First-principles data

[r2SCAN+D3(BJ)] C6H6I2N2O in P-1, no. 2: E_f = -0.25 eV per atom
[r2SCAN+rVV10] At2Cl in C2, no. 5: n-type DOS effective mass = 1.5 m₀, effective DOS Nc (T = 300 K) = 4.7e+19 per cm³, energy of the next conduction band above the lowest one = 0.21 eV, hole mass = 2.0 m₀, hole DOS effective mass = 6.7 m₀, effective density of states for holes at T = 300 K = 4.4e+20 per cm³
[r2SCAN+rVV10 shifted to the HSE06 gap] Tl3Ge2Br2Cl5 in I4/mmm, no. 139: no(589 nm) = 2.63, refractive index at 589 nm for light polarized along c = 2.69
[r2SCAN] Ba3As2O6 in P-1, no. 2: me* (18° from [110]) = 1.8 m₀, me* (10° from [1−10]) = 2.0 m₀, electron effective mass at 5° from the normal to the ab plane = 8.0 m₀
[r2SCAN+rVV10] C10H22I2N10NiS2 in P-1, no. 2: convex hull distance ΔE_hull = 206 meV/atom, cohesive energy = 4.16 eV per atom, density ρ = 2.12 g/cc, formation energy per atom including spin-orbit coupling = -0.104 eV per atom
[r2SCAN+rVV10] C18H16BrN in P-1: convex hull distance ΔE_hull = 207 meV/atom, cohesive energy = 5.07 eV per atom, density ρ = 1.62 g/cc
[r2SCAN] Li2ZrTeO6 in R3: powder SHG coefficient = 1.69 pm/V, maximum SHG coefficient d for parallel pump and harmonic polarizations = 3.01 pm/V, Miller's ratio = 0.065 pm/V
[r2SCANh] SrBi2Nb2O9 in Cmc21: calculated lowest direct bandgap = 3.57 eV; vs measured: band gap 3.43 eV (powder, UV-visible absorption edge)
[r2SCAN+U] Ti4Cr3SrO12 in Im-3, no. 204: Ti quadrupolar asymmetry parameter ηQ = 0.00, abs(CQ) for Ti = 3.20 MHz, highest zero-field quadrupole resonance frequency of the Ti nuclei = 0.685 MHz, Vzz(O) = -2.25 ×10²¹ V/m², O quadrupolar asymmetry parameter ηQ = 0.48, abs(CQ) for O = 1.39 MHz
[r2SCAN] ScBiO3 in P21/c, no. 14: per-axis rms displacement of Bi atoms from equilibrium at 0 K = 0.033 Å, per-axis rms displacement of Sc atoms from equilibrium at 0 K = 0.042 Å, per-axis rms displacement of O atoms from equilibrium at 0 K = 0.059 Å
[HSE06 + SOC] Mg2ZnSeS2 in Cmc21, holes: thermopower S with 1e+18 carriers/cm³ at 600 K = 690 μV K⁻¹, thermopower S with 1e+19 carriers/cm³ at 600 K = 492 μV K⁻¹, thermopower S with 1e+20 carriers/cm³ at 600 K = 299 μV K⁻¹, thermopower S with 1e+21 carriers/cm³ at 600 K = 135 μV K⁻¹
[r2SCAN with HSE06 band edges] orthorhombic ZnSiN2 in Pna21, Zn on Si's site, in the growth that favours it most (remark: further charges may be stable): defect formation enthalpy with the Fermi energy at midgap = 3.54 eV